Calculated properties

V3GeH (P4_2/mmc, no. 131), double counting: fixed, bands: pbesol, kelvin: 600 | PBEsol+DMFT at 600 K with a fixed double counting | relative DMFT spectral weight of the magnetic ions at the poorer gap edge (taken as 0 for no gap or a gap set by a wide band): 0.00 % | electronic heat capacity coefficient by DMFT: 4.5 mJ/(mol K²)
kotulskite (palladium monotelluride) (PdTe) (P6_3/mmc, no. 194) | PBEsol+DMFT | electronic specific-heat coefficient γ: 2.736 mJ/(mol K²); vs experimental value: Sommerfeld coefficient 6.3 mJ/(mol K²) (below 10 K, from the heat capacity, on a polycrystal)
GdCrTeO6 (P-31c, no. 163) | r2SCAN+U | heat capacity at 50 K and constant volume: 23.4 J/(mol K) | heat capacity at 100 K and constant volume: 61.2 J/(mol K) | heat capacity at 200 K and constant volume: 125.1 J/(mol K) | heat capacity at 298 K and constant volume: 163.8 J/(mol K) | heat capacity at 600 K and constant volume: 205.2 J/(mol K) | heat capacity at 1000 K and constant volume: 216.9 J/(mol K)
La6RuSn2 (P-62m) | DFT (r2SCAN) | formation energy relative to the convex hull: 58 meV atom⁻¹ | cohesive energy: 4.62 eV per atom | electronic DOS g(EF): 1.11 per eV per atom | γ_bare: 23.49 mJ/(mol K²) | ρ: 6.89 g/cc | ΔHf (incl. SOC): -0.578 eV per atom
hexagonal molybdenum phosphide (MoP), ε_biax = +2% in the (11-20) plane, all other strains zero | PBEsol+DMFT | electronic specific-heat coefficient γ: 2.126 mJ/(mol K²); vs experimental value: MoP (P-6m2): Sommerfeld coefficient 2.38 mJ/(mol K²) (from the heat capacity, on a single crystal)
TaNbW2 (Fm-3m, no. 225) | PET-OMAD-S (machine-learned potential) | lowest zone-center optical phonon frequency (negative if imaginary): 134.7 cm⁻¹ | coefficient of linear expansion at 300 K averaged over the three principal axes: 6.478 ppm/K | Grüneisen parameter at 300 K: 1.824 | Cp (300 K): 96.28 J/(mol K) | S_298.15: 140.64 J/(mol K)
Pd2CuIn (P4/mmm, no. 123) | DFT (PBEsol) | lowest zone-center optical phonon frequency (negative if imaginary): 114.0 cm⁻¹ | coefficient of linear expansion at 300 K averaged over the three principal axes: 12.67 ppm/K | Grüneisen parameter at 300 K: 2.308 | Cp (300 K): 99.04 J/(mol K) | S_298.15: 147.84 J/(mol K)
In2Te (P-3m1) | r2SCAN+rVV10, harmonic | ω_upper/ω_lower of the lowest phonon gap (r2SCAN, 1 if none): 1 | zero-point energy (ZPE) calculated with r2SCAN: 14.3 meV atom⁻¹ | DFT (r2SCAN) vibrational entropy at T = 298 K: 155.1 J/(mol K); vs experimental value: In2Te (phase not stated): standard entropy 157 J/(mol K) (298 K)
NiAg2Ir4 (Cm, no. 8) | PBEsol+DMFT | electronic specific-heat coefficient γ: 21.427 mJ/(mol K²)
SrLaPd10 (Pmmm, no. 47) | DFT (r2SCAN) | formation energy relative to the convex hull: 0.0 meV atom⁻¹ | cohesive energy: 4.39 eV per atom | electronic DOS g(EF): 0.92 per eV per atom | γ_bare: 26.0 mJ/(mol K²) | ρ: 9.65 g/cc
MnRuP (P2_1/c, no. 14) | DFT (r2SCAN) | formation energy relative to the convex hull: 212 meV atom⁻¹ | cohesive energy: 4.77 eV per atom | electronic DOS g(EF): 0.61 per eV per atom | γ_bare: 4.29 mJ/(mol K²) | ρ: 8.23 g/cc
MnPdIrO6 (P-31c, no. 163) | r2SCAN+U | formation energy relative to the convex hull: 121 meV atom⁻¹ | electronic DOS g(EF): 0.15 per eV per atom | γ_bare: 3.24 mJ/(mol K²) | ρ: 7.65 g/cc | ΔHf (incl. SOC): -1.049 eV per atom
Ag3SbO4 (P4_1, no. 76), element: Ag | r2SCAN, harmonic | ω_upper/ω_lower of the lowest phonon gap (r2SCAN, 1 if none): 1.02 | zero-point energy (ZPE) calculated with r2SCAN: 49.5 meV atom⁻¹ | DFT (r2SCAN) vibrational entropy at T = 298 K: 245.6 J/(mol K) | Ag phonon band center from r2SCAN: 86 cm⁻¹ | silver mean force constant ⟨F⟩ calculated with r2SCAN: 72 N/m
Co5Ti (Amm2, no. 38) | PBEsol+DMFT | electronic specific-heat coefficient γ: 57.114 mJ/(mol K²)
CuGe2As3 (Cc, no. 9) | r2SCAN+rVV10, harmonic, at constant volume | harmonic vibrational heat capacity at 298 K calculated with r2SCAN: 139.2 J/(mol K)
Cd2Ge2Sb3N (C2) | r2SCAN, harmonic | ω_upper/ω_lower of the lowest phonon gap (r2SCAN, 1 if none): 1.07 | zero-point energy (ZPE) calculated with r2SCAN: 31.8 meV atom⁻¹ | DFT (r2SCAN) vibrational entropy at T = 298 K: 308.8 J/(mol K)